Q: What does PBEsol+DMFT at 600 K with a fixed double counting, paramagnetic give for Ti2MoFe6 in No. 194 (double counting: fixed, bands: pbesol, kelvin: 600)?
A: The charge gap of the paramagnetic DMFT solution is 0.0 eV, the m*/m_DFT from DMFT is 2.02, the Sommerfeld coefficient γ per formula unit from DMFT is 83.8 mJ/(mol K²), the maximum single-axis long-lived local moment of the paramagnetic phase from DMFT is 0.87 Bohr magnetons and the maximum root-mean-square z component of the instantaneous local moment in DMFT is 2.00 Bohr magnetons.

Q: What does r²SCAN give for LaCu2Zn10 in No. 69?
A: The unscreened plasma frequency is 4.98 eV, the root-mean-square Fermi velocity is 6.98 ×10⁵ m/s, the ρλ is 15.3 ×10⁻¹⁶ Ω m², the lowest plasma frequency ωp is 4.39 eV, the maximum plasma frequency is 5.73 eV and the ρ0λ along the best axis is 12.7 ×10⁻¹⁶ Ω m².

Q: What does r²SCAN give for AgPdF6 in No. 9?
A: The 11 component of the elastic stiffness tensor in Voigt notation is 58.3 GPa, the 12 component of the elastic stiffness tensor in Voigt notation is 28.3 GPa, the 13 component of the elastic stiffness tensor in Voigt notation is 36.7 GPa, the 22 component of the elastic stiffness tensor in Voigt notation is 59.3 GPa, the 23 component of the elastic stiffness tensor in Voigt notation is 37.1 GPa and the 33 component of the elastic stiffness tensor in Voigt notation is 77.8 GPa.

Q: What does r²SCAN give for KNbMoO6 in No. 143?
A: The mean Bader charge on potassium atoms is 0.90 e, the mean Bader charge on niobium atoms is 2.79 e, the mean Bader charge on molybdenum atoms is 2.83 e and the mean Bader charge on oxygen atoms is -1.09 e.

Q: What does r2SCAN+rVV10 give for the RhTe (10-10)/Sr2Ta2O7 (010) interface?
A: The minimum interfacial distance is 3.48 Å and the interface dipole Δ is -0.18 eV.

Q: What does r2SCAN + SOC give for electrons in LaAuTeS in No. 166 (remark: The undoped crystal's own electrons and holes change the coefficient by 10 μV/K or more up to 10¹⁹ per cm³ at 300 K, up to 10¹⁹ at 600 K and up to 10¹⁹ at 900 K, and the second set's often at heavier doping and lower temperature too. Those values hang on the gap, and on giving electrons and holes the same relaxation time. r2SCAN can close a real gap)?
A: The maximum power factor per unit relaxation time (PF/τ) at 300 K is 3.5 ×10¹⁰ W/(m K² s), the maximum power factor per unit relaxation time (PF/τ) at 600 K is 5.0 ×10¹⁰ W/(m K² s) and the maximum power factor per unit relaxation time (PF/τ) at 900 K is 6.4 ×10¹⁰ W/(m K² s).

Task: estimate the HSE result for WTeSe in C2/m.
Answer: theoretical bandgap 0.00 eV

Q: What does OFR2 give for 2H-Au (uniaxial [11-20] strain of -0.5%)?
A: The average volume per atom is 17.2 A^3/atom.
In experiments on unstrained Au (P63/mmc), the volume is 17.77 Å³/atom (diffraction).

Q: What does r²SCAN give for Li5Mg7 in C2/m?
A: The closest Li–Li contact distance is 2.91 Å, the nearest-neighbour Li–Mg distance is 2.93 Å and the closest Mg–Mg contact distance is 3.01 Å.

Task: estimate the r²SCAN result for half-Heusler YPtSb.
Answer: maximum longitudinal piezoelectric stress coefficient 0.41 C/m2, maximum longitudinal piezoelectric coefficient d33* 3.9 pC/N, maximum piezoelectric strain constant in shear 6.7 pC/N, absolute hydrostatic piezoelectric constant dh 0.0 pC/N, maximum longitudinal piezoelectric voltage coefficient 22.4 mV m/N and maximum thickness-mode electromechanical coupling coefficient k_t² 0.6 %

Q: What does r2SCAN with HSE06 band edges give for Ag-site Li in AgPO3 in No. 14 (under the most favorable growth conditions for the defect)?
A: The formation energy (charge 0, Fermi level at VBM) is 0.52 eV.

Q: What does r2SCAN + SOC give for holes in HfZr2Se6 in No. 164 (remark: The undoped crystal's own electrons and holes change the coefficient by 10 μV/K or more up to 10¹⁸ per cm³ at 600 K and up to 10¹⁹ at 900 K, and the second set's often at heavier doping and lower temperature too. Those values hang on the gap, and on giving electrons and holes the same relaxation time. r2SCAN usually makes a gap too narrow. HSE06 gives these bands a gap of 0.82 eV)?
A: The absolute Seebeck coefficient S(T = 300 K) at doping level N = 1e+18 cm⁻³ is 484 μV/K, the absolute Seebeck coefficient S(T = 300 K) at doping level N = 1e+19 cm⁻³ is 290 μV/K and the absolute Seebeck coefficient S(T = 300 K) at doping level N = 1e+20 cm⁻³ is 126 μV/K.

Q: What does r2SCAN+rVV10 give for Nb2VSe6 in No. 2?
A: The Pugh ratio (K/G) is 1.58, the P-wave velocity VP is 3.10 km/s, the vt is 1.81 km/s, the mean acoustic wave velocity is 2.01 km/s, the characteristic Debye temperature Θ is 211 K and the κL,min is 0.47 W m⁻¹ K⁻¹.

Q: What does r2SCAN+rVV10 give for Ni(BrO4)2·6H2O in No. 147?
A: The energy above hull (E_hull) is 128 meV/atom, the energy of cohesion is 3.26 eV per atom and the ρ is 2.91 g cm⁻³.

Q: What does r²SCAN give for Tl2SrO4 in Pnma (at 300 K)?
A: The lattice thermal conductivity κL in the a direction is 1.9 W m⁻¹ K⁻¹, the b-direction phonon thermal conductivity kph is 3.7 W m⁻¹ K⁻¹ and the lattice thermal conductivity κl in the c direction is 1.9 W m⁻¹ K⁻¹.

Q: What does r2SCAN, from the optical spectrum give for Hf4CN3 in No. 186?
A: The plasma frequency ωp of the free electrons is 3.87 eV.